{"formula": "RbMnPdBr5", "sg": "P21/m", "xc": "r2SCAN+U+rVV10", "V/N [Å^3/atom]": 30.2}
{"formula": "B1 scandium arsenide", "lab value": "volume 20.39 Å³/atom (diffraction)", "xc": "r2SCAN+rVV10", "V/N [Å^3/atom]": 20.3}
{"formula": "RaTe2Zn", "sg": "Cmc21, No. 36", "xc": "r²SCAN", "V/N [Å^3/atom]": 36.4}
{"formula": "As2Mn2Te3Zn4", "sg": "I-4m2, No. 119", "xc": "r²SCAN", "V/N [Å^3/atom]": 24.7}
{"formula": "Rh3Si2Te4", "sg": "P21/c, No. 14", "xc": "r²SCAN", "V/N [Å^3/atom]": 20.3}
{"formula": "Au4Hf", "sg": "P21/m, No. 11", "xc": "r²SCAN", "V/N [Å^3/atom]": 17.8}
{"formula": "AuScSn", "sg": "P63/mmc, No. 194", "lab value": "AuScSn (F-43m): volume 22.04 Å³/atom (diffraction)", "xc": "GGA-PBEsol", "V/N [Å^3/atom]": 20.1}
{"formula": "Pt2Si2Sm", "sg": "P4/nmm, No. 129", "xc": "r²SCAN", "V/N [Å^3/atom]": 17.5}
{"formula": "rhombohedral CuO2Sc", "case": "(10-10) in-plane biaxial strain of +3%", "lab value": "unstrained CuO2Sc (R-3m): volume 12.75 Å³/atom (diffraction)", "xc": "PET-MAD-S 1.6 (machine-learned potential)", "V/N [Å^3/atom]": 13.2}
{"formula": "NaP2Re", "sg": "P63/mmc, No. 194", "xc": "r2SCAN+rVV10", "V/N [Å^3/atom]": 16.9}
{"formula": "Ta2Te3", "sg": "C2/m, No. 12", "case": "NM calculation", "lab value": "Ta2Te3 (C2/m): volume 25.83 Å³/atom (diffraction)", "xc": "r2SCAN+rVV10", "V/N [Å^3/atom]": 26.5}
{"formula": "half-Heusler GePtTi", "xc": "LDA", "V/N [Å^3/atom]": 16.9}